Calculated properties

1. Ti6CrGa5 [Immm]: GGA-PBEsol volume 14.9 Å³/atom
2. Pb5Se4Te [R-3m], (0001) biaxial strain, ε = +2%: GGA-PBEsol volume 29.9 Å³/atom
3. NiTe2 (nickel ditelluride) [Cmcm]: rVV10 volume 24.5 Å³/atom [expt.: NiTe2 (P-3m1): volume 22.94 Å³/atom (diffraction)]
4. ErCrO4 [I4122]: r2SCAN+U volume 12.8 Å³/atom [expt.: ErCrO4 (I41/amd): volume 12.89 Å³/atom (diffraction)]
5. La4AuC [C2/c]: r²SCAN volume 29.4 Å³/atom
6. NaAsS2 [Pm]: WC volume 21.9 Å³/atom [expt.: NaAsS2 (P21/c): volume 23.00 Å³/atom (diffraction)]
7. CuGa2AlO5 [P3m1]: r2SCAN+rVV10 volume 10.3 Å³/atom
8. Lu2Cu6ScIn3O12 [R-3]: r2SCAN+U volume 13.8 Å³/atom
9. D022 NbPd3: r²SCAN volume 15.3 Å³/atom [expt.: volume 15.01 Å³/atom (diffraction)]
10. TaOI3 (tantalum oxytriiodide) [P21/m]: r2SCAN+rVV10 volume 34.2 Å³/atom
11. Na4SrAs2 [R-3m]: r2SCAN+rVV10 volume 25.0 Å³/atom
12. LaAuCd [P-62m]: r²SCAN volume 25.2 Å³/atom [expt.: volume 24.74 Å³/atom (diffraction)]
13. YHf2NiCu2Al3 [Amm2]: r²SCAN volume 16.7 Å³/atom
14. K(O2)4 [P1]: r²SCAN volume 16.5 Å³/atom
15. BI3 (boron triiodide) [P63/m], pressure: 8 GPa: r2SCAN+D3(BJ) volume 27.3 Å³/atom [expt.: BI3 (P63/m) at ambient pressure: volume 38.96 Å³/atom (diffraction)]
16. Li2AuGeTe4 [I-42m]: r2SCAN+rVV10 volume 29.4 Å³/atom